Simulation summary

Formula, Symmetry, Case, Theory, Remark, Highest Γ-point phonon frequency [cm-1], expt.
MgCd2Zn2S5, "Imm2, no. 44", -, PET-OMat-S (machine-learned potential), without LO-TO splitting, 373, -
RuCu5, R32, -, PET-OMAD-S (machine-learned potential), without LO-TO splitting, 260, -
MgAg4Sn, "F-43m, no. 216", constrained to the MgCu4Sn lattice, DFT-r2SCAN, without LO-TO splitting, 468, -
AgZnF3, R-3c, -, DFT-r2SCAN, has imaginary modes; without LO-TO splitting, 514, -
SiGe, P-6m2, -1.5% biaxial strain in the (10-10) plane, GFN1-xTB (tight binding), without LO-TO splitting, 392, "Si0.5Ge0.5 (diamond-type random alloy, Fd-3m): highest zone-centre phonon = 490 cm⁻¹ (film, 300 K, Raman scattering)"
NbW4Mo, "P3m1, no. 156", -, DFT-PBEsol, without LO-TO splitting, 260, -
K4PbF6, "R-3c, no. 167", -, DFT-r2SCAN, has imaginary modes; without LO-TO splitting, 366, -
NiCu4In3, "P3m1, no. 156", -, MACE-MPA-0 (machine-learned potential), doubtful: it relaxed to a cell whose proportions differ from the given one's by over 8%; without LO-TO splitting, 236, -
Rb2KNi2F7, I4/mmm, -, r²SCAN+U, without LO-TO splitting, 471, -
Cs3Rb5S4, "Pm, no. 6", -, DFT-r2SCAN, without LO-TO splitting, 187, -
Sc2Se2Te, "Immm, no. 71", -, DFT (LDA), without LO-TO splitting, 258, -
indium oxyfluoride, "Fddd, no. 70", -, DFT-r2SCAN, has imaginary modes; without LO-TO splitting, 612, -
ZrAu7, "Fm-3m, no. 225", -, PET-OMat-S (machine-learned potential), without LO-TO splitting, 160, -
LiCd2GaS4, I-42m, +1.5% biaxial strain in the (001) plane, PET-OMat-S (machine-learned potential), without LO-TO splitting, 318, -
VCo3Te4, "P-43m, no. 215", -, PET-OMat-S (machine-learned potential), without LO-TO splitting, 275, -
Fe5B2, "C2/c, no. 15", -, SevenNet-l3i5 (machine-learned potential), without LO-TO splitting, 639, -
CdSc2O4, "P-42m, no. 111", constrained to the CdGa2O4 lattice, B3LYP, without LO-TO splitting, 704, -
LaPtSi3, "I4mm, no. 107", constrained to the LaPtGe3 lattice, DFT-HSE06, without LO-TO splitting, 342, -
HfZrPt2Ga4, "Amm2, no. 38", under an applied pressure of 16 GPa, DFT-r2SCAN, without LO-TO splitting, 289, -
Hf4Ru2NiGa, "R-3m, no. 166", -, SevenNet-0 (machine-learned potential), without LO-TO splitting, 141, -
Ti8Co3Cu5, P4mm, -, SevenNet-0 (machine-learned potential), without LO-TO splitting, 281, -
MnCo2Pb, "Fm-3m, no. 225", -, DFT-PBEsol, without LO-TO splitting, 228, -
Mg2Hg2S3Se, R3m, -1% biaxial strain in the (11-20) plane, DFT-r2SCAN, without LO-TO splitting, 366, -
Lu3CP, "Cmcm, no. 63", -, DFT-PBEsol, without LO-TO splitting, 482, -
Rb2ThF6, "P-62m, no. 189", -, DFT-r2SCAN, without LO-TO splitting, 442, -
Au3Sn4, C2/m, -, WC, without LO-TO splitting, 155, -
Zr2PtAl3, "P3m1, no. 156", constrained to the Ti2PtAl3 lattice, DFT-r2SCAN, without LO-TO splitting, 440, -
Cs2NaIrCl6, Fm-3m, "+1.6% uniaxial strain along [110], other dimensions held", r²SCAN+D3(BJ), without LO-TO splitting, 329, -
TlLuTe2, "P63/mmc, no. 194", -, MACE-MPA-0 (machine-learned potential), without LO-TO splitting, 147, -
ScAgTiS4, "Imma, no. 74", -, DFT-r2SCAN, without LO-TO splitting, 381, -
ScHfTi2O4, "P2/m, no. 10", -, SevenNet-l3i5 (machine-learned potential), without LO-TO splitting, 479, -
In3SbS2, "Immm, no. 71", under an applied pressure of 0.5 GPa, SevenNet-0 (machine-learned potential), doubtful: it relaxed to a cell whose proportions differ from the given one's by over 8%; without LO-TO splitting, 198, -